Calculated properties

Experimentally, C16H18CuO10 (P-1) has a volume of 9.82 Å³/atom (293 K, diffraction). r2SCAN+rVV10 predicts that triclinic C<sub>16</sub>H<sub>18</sub>CuO<sub>10</sub> (P-1) has a mean atomic volume of 9.0 A^3/atom.
r2SCAN gives tetragonal Ca2 Ge7 O16 (100) (P-4b2) (outermost layer O, subsurface O and Ge) a surface energy per unit area of 1.41 J/m^2.
HSE12s gives a film with its surfaces parallel to the (101) planes of Hf3 Pd1 Ru2 (~12 Å slab cut parallel to {310} of the cubic parent structure, with Fe occupying the outermost Ru sites) (remark: doubtful) a work function Φ of 3.84 eV.
r2SCAN gives orthorhombic N1 Si1 Y3 (Cmcm) ((001) biaxial strain, ε = +1%) a largest Y–ligand distance in the first coordination shell of 2.486 Å and a (001) out-of-plane strain of -0.597 %.
a dielectric-dependent hybrid with spin–orbit coupling gives the PbTiO<sub>3</sub>/YScO<sub>3</sub> heterojunction on a (001) K<sub>0.5</sub>Ag<sub>0.5</sub>TaO<sub>3</sub> substrate (remark: this method failed a lab check: barrier for electrons) a conduction-band edge of the second layer above that of the first layer of 3.118 eV.
r2SCAN predicts that tetragonal Fe3 Ga16 Y4 (P4/mmm) has a C11 of 154 GPa, a C12 of 54.8 GPa, a C13 of 46.3 GPa, a C33 of 165 GPa, a C44 of 52.8 GPa and a C66 of 70.9 GPa.
r2SCAN+rVV10 shifted to the HSE06 gap predicts that C8H12FeK2N12 (R-3) has a refractive index extrapolated to infinite wavelength of 1.66, an ε<sub>inf</sub> of 2.75, a real part of the complex refractive index at 589 nm of 1.68, a long-wavelength refractive-index anisotropy of 0.079, a birefringence Δn at 589 nm of 0.082 and an Abbe number of 38.
r2SCAN with HSE06 band edges predicts that C on N's site in Ba3Ca2Si2N6 (C2/c) (site 8f at 0.21 0.09 0.45) has a transition level ε(0/1+) measured from the VBM of 0.28 eV, a transition level ε(0/1+) measured down from the CBM of 2.35 eV, a transition level ε(1-/0) measured from the VBM of 1.30 eV and a transition level ε(1-/0) measured down from the CBM of 1.33 eV.
r2SCAN gives hexagonal Al1 C1 Nb1 Zr1 (P6<sub>3</sub>mc) a magnitude of the Nb quadrupole coupling constant of 5.29 MHz, a maximum niobium nuclear quadrupole resonance (NQR) frequency of 0.882 MHz, an EFG V<sub>zz</sub> (Al) of -4.66 ×10²¹ V/m², an Al quadrupolar asymmetry parameter η<sub>Q</sub> of 0.00, a magnitude of the Al quadrupole coupling constant of 16.5 MHz and a maximum aluminum nuclear quadrupole resonance (NQR) frequency of 4.95 MHz.
Measurements on Fe2TiO4 (Fd-3m) find a band gap of 2.12 eV. r2SCAN+rVV10 gives spinel Fe<sub>2</sub>TiO<sub>4</sub> (Fd-3m) a calculated band-gap energy of 0.00 eV.
HSE06 gives Y2MoO6 (P42/mnm) a calculated band-gap energy of 3.27 eV.
r2SCAN+rVV10 predicts that orthorhombic Ce2 K1 Li1 Se4 (Cmcm) has an electron density-of-states effective mass of 1.2 m0, a CB effective density of states at room temperature of 3.2e+19 per cm³, a splitting between the lowest CB and the next like-spin CB of 0.00 eV, a hole DOS mass m<sub>dh</sub> of 29 m0, a hole effective density of states (Nv) at room temperature of 3.9e+21 per cm³ and a ΔE to next VB (same spin) of 0.00 eV.
r2SCAN gives tetragonal Pt6 Sb1 Sn1 (P4/mmm) a shortest Pt–Pt bond length of 2.85 Å, a minimum platinum–tin bond distance d<sub>min</sub> of 2.85 Å and a minimum platinum–antimony bond distance d<sub>min</sub> of 2.86 Å.
r2SCAN gives Y6NiZn5 (Cmmm) an average interband ε₂ between 800 and 2500 nm of 24.
r2SCAN gives orthorhombic Cl5 K2 N1 O1 Ru1 (Pnma) a 3p-projected electron count per K site in the occupied bands of 6.0, a centroid of the occupied K 3p PDOS (E<sub>VBM</sub> = 0) of -12.49 eV, a 4d-projected electron count per Ru site in the occupied bands of 6.3, a centroid of the occupied Ru 4d PDOS (E<sub>VBM</sub> = 0) of -2.67 eV, a 2p-projected electron count per O site in the occupied bands of 3.9 and a centroid of the occupied O 2p PDOS (E<sub>VBM</sub> = 0) of -7.19 eV.
r2SCAN+SOC predicts that tetragonal Mo1 Nb5 (P4/mmm) has a mean atomic volume of 17.5 A^3/atom.